{"compound": "VNiSi3", "space_group": "P2/m", "system": "in the unit cell of HfNiSi3", "method": "HSE06", "average DOS within approximately ±0.2 eV of the Fermi level [states/eV per atom]": 0.254, "degree of spin polarisation around E_F [%]": 16.55, "largest on-site spin moment [μ_B]": 2.272}
{"compound": "LaAu2Ga2", "space_group": "I4/mmm", "method": "SOGGA", "average DOS within approximately ±0.2 eV of the Fermi level [states/eV per atom]": 0.534, "polycrystalline shear modulus in the Voigt-Reuss-Hill approximation [GPa]": 33.45, "Hill-averaged Young's modulus [GPa]": 90.81, "single-crystal elastic constant C11 [GPa]": 153.9, "single-crystal elastic constant C12 [GPa]": 60.49, "single-crystal elastic constant C13 [GPa]": 95.80}
{"compound": "Ca5LaN4", "space_group": "C2/m", "system": "(100) face, 15.2 Å slab", "method": "r²SCAN+SOC", "average DOS within approximately ±0.2 eV of the Fermi level [states/eV per atom]": 0.336}
{"compound": "IrCo5", "space_group": "P-62m", "method": "r²SCAN-L", "average DOS within approximately ±0.2 eV of the Fermi level [states/eV per atom]": 0.939, "degree of spin polarisation around E_F [%]": -37.73, "largest on-site spin moment [μ_B]": 1.747}
{"compound": "YRu2RhB2", "space_group": "Cmmm", "method": "MVS", "average DOS within approximately ±0.2 eV of the Fermi level [states/eV per atom]": 0.527}
{"compound": "Ti3Mo2Zn", "system": "(101)-cut slab, thickness ≈ 9 Å, indexed as {310} in the underlying cubic cell, V substituted for the outermost Ti", "method": "vdW-DF-cx", "average DOS within approximately ±0.2 eV of the Fermi level [states/eV per atom]": 1.067}
{"compound": "B2 FeAl", "system": "+1.6% biaxial (111) strain at constant perpendicular cell length", "method": "rev-vdW-DF2", "average DOS within approximately ±0.2 eV of the Fermi level [states/eV per atom]": 1.180, "average Fermi velocity [10⁵ m/s]": 2.974, "degree of spin polarisation around E_F [%]": -73.10, "largest on-site spin moment [μ_B]": 0.689, "strain-induced change in total energy [meV/atom]": 8.164, "average of the two in-plane principal stresses (tension taken as positive) [GPa]": 6.737, "expt.": "unstrained FeAl (Pm-3m): ordered moment 0 μB (for Fe)"}
{"compound": "Ta2NbAsP2", "space_group": "Amm2", "method": "LDA (VWN)", "average DOS within approximately ±0.2 eV of the Fermi level [states/eV per atom]": 0.185}
{"compound": "Sr2PtAl", "space_group": "R3m", "method": "HSE06", "average DOS within approximately ±0.2 eV of the Fermi level [states/eV per atom]": 0.665, "average Fermi velocity [10⁵ m/s]": 5.310, "polycrystalline shear modulus in the Voigt-Reuss-Hill approximation [GPa]": 6.11, "Hill-averaged Young's modulus [GPa]": 16.94, "single-crystal elastic constant C11 [GPa]": 48.06, "single-crystal elastic constant C12 [GPa]": 35.50}
{"compound": "SnVS4", "space_group": "R3m", "method": "rev-vdW-DF2", "average DOS within approximately ±0.2 eV of the Fermi level [states/eV per atom]": 0.472, "degree of spin polarisation around E_F [%]": -56.06, "largest on-site spin moment [μ_B]": 0.699}
{"compound": "AgF2", "space_group": "Cmce", "method": "r²SCAN+D3(BJ)+SOC", "remark": "doubtful: a missing or small moment may come from starting with too little spin, or none", "average DOS within approximately ±0.2 eV of the Fermi level [states/eV per atom]": 0.536}
{"compound": "β-MoGe2", "system": "+4.5% shear, axes [001] and [100]", "method": "MS-B86bl", "average DOS within approximately ±0.2 eV of the Fermi level [states/eV per atom]": 0.192, "average Fermi velocity [10⁵ m/s]": 4.149, "strain-induced change in total energy [meV/atom]": 16.61, "shearing stress (τ) [GPa]": 7.493}
{"compound": "BaZn2AgSi", "space_group": "I4mm", "system": "in the unit cell of BaMg2AgSi", "method": "SOGGA", "average DOS within approximately ±0.2 eV of the Fermi level [states/eV per atom]": 0.420}
{"compound": "NbTiMoS6", "space_group": "P3m1", "method": "r²SCAN+rVV10", "average DOS within approximately ±0.2 eV of the Fermi level [states/eV per atom]": 0.427}
{"compound": "PdNiO2", "space_group": "R-3m", "system": "-1% biaxial strain in the (0001) plane", "method": "LDA", "average DOS within approximately ±0.2 eV of the Fermi level [states/eV per atom]": 0.597, "average Fermi velocity [10⁵ m/s]": 3.197, "strain-induced change in total energy [meV/atom]": 2.430, "average of the two in-plane principal stresses (tension taken as positive) [GPa]": -3.570}
{"compound": "HfTa3C3Si", "space_group": "R3m", "method": "mBEEF", "average DOS within approximately ±0.2 eV of the Fermi level [states/eV per atom]": 0.451}
{"compound": "MgHfGa2", "space_group": "P4/mmm", "method": "LDA", "average DOS within approximately ±0.2 eV of the Fermi level [states/eV per atom]": 0.357, "average Fermi velocity [10⁵ m/s]": 6.973}
{"compound": "Nb4V3Mo2", "space_group": "P-3m1", "method": "TM", "average DOS within approximately ±0.2 eV of the Fermi level [states/eV per atom]": 1.154}
{"compound": "Ga3In2N4Sb", "space_group": "Cm", "method": "LDA", "average DOS within approximately ±0.2 eV of the Fermi level [states/eV per atom]": 0.118}
{"compound": "Sc2Pd3Pt", "space_group": "R-3m", "method": "HSE06", "average DOS within approximately ±0.2 eV of the Fermi level [states/eV per atom]": 0.552, "polycrystalline shear modulus in the Voigt-Reuss-Hill approximation [GPa]": 55.88, "Hill-averaged Young's modulus [GPa]": 149.8, "single-crystal elastic constant C11 [GPa]": 236.1, "single-crystal elastic constant C12 [GPa]": 121.5, "single-crystal elastic constant C13 [GPa]": 105.7}
{"compound": "Zr2MoGe2", "space_group": "P4/mbm", "system": "(100) face, 10.2 Å slab", "method": "r²SCAN+SOC", "average DOS within approximately ±0.2 eV of the Fermi level [states/eV per atom]": 0.790}
{"compound": "Sr6PtAg", "space_group": "Amm2", "method": "r²SCAN", "average DOS within approximately ±0.2 eV of the Fermi level [states/eV per atom]": 0.808}
{"compound": "MgSc3Fe2", "space_group": "P4/mmm", "system": "(110) surface, 11.0 Å film", "method": "HSE06", "average DOS within approximately ±0.2 eV of the Fermi level [states/eV per atom]": 0.379, "degree of spin polarisation around E_F [%]": 51.94, "largest on-site spin moment [μ_B]": 3.128}
{"compound": "Lu2NS", "space_group": "R3m", "method": "BEEF-vdW", "average DOS within approximately ±0.2 eV of the Fermi level [states/eV per atom]": 0.412, "average Fermi velocity [10⁵ m/s]": 4.020}
{"compound": "MgYRh2Ge2", "space_group": "P-3m1", "method": "PBEsol", "average DOS within approximately ±0.2 eV of the Fermi level [states/eV per atom]": 0.436, "polycrystalline shear modulus in the Voigt-Reuss-Hill approximation [GPa]": 58.47, "Hill-averaged Young's modulus [GPa]": 150.4, "single-crystal elastic constant C11 [GPa]": 233.5, "single-crystal elastic constant C12 [GPa]": 95.25, "single-crystal elastic constant C13 [GPa]": 65.18}
{"compound": "HfZrN2", "space_group": "P-3m1", "method": "HSE06", "average DOS within approximately ±0.2 eV of the Fermi level [states/eV per atom]": 0.230}
{"compound": "TaMoSi2C4", "space_group": "P3m1", "system": "4 GPa", "method": "vdW-DF3-opt1", "average DOS within approximately ±0.2 eV of the Fermi level [states/eV per atom]": 0.391}
{"compound": "Pt4NiCu5", "space_group": "P4/mmm", "system": "biaxially strained by -1% in the (001) plane", "method": "r²SCAN", "remark": "doubtful", "average DOS within approximately ±0.2 eV of the Fermi level [states/eV per atom]": 0.870, "degree of spin polarisation around E_F [%]": -28.70, "largest on-site spin moment [μ_B]": 0.488}
{"compound": "1T-PtSe2", "space_group": "P-3m1", "method": "TM", "remark": "doubtful: it relaxed to a cell whose proportions differ from the given one's by over 8%", "average DOS within approximately ±0.2 eV of the Fermi level [states/eV per atom]": 0.146}
{"compound": "Ti3NbC4", "space_group": "R-3m", "method": "r²SCAN-L", "average DOS within approximately ±0.2 eV of the Fermi level [states/eV per atom]": 0.255}
{"compound": "Ti2TaSi6", "space_group": "C222", "system": "(001) surface, 13.1 Å film", "method": "optB86b-vdW", "average DOS within approximately ±0.2 eV of the Fermi level [states/eV per atom]": 0.553}
{"compound": "CrPtNi3", "space_group": "C2/m", "system": "(010) face, 5.4 Å slab", "method": "PBEsol", "average DOS within approximately ±0.2 eV of the Fermi level [states/eV per atom]": 1.720}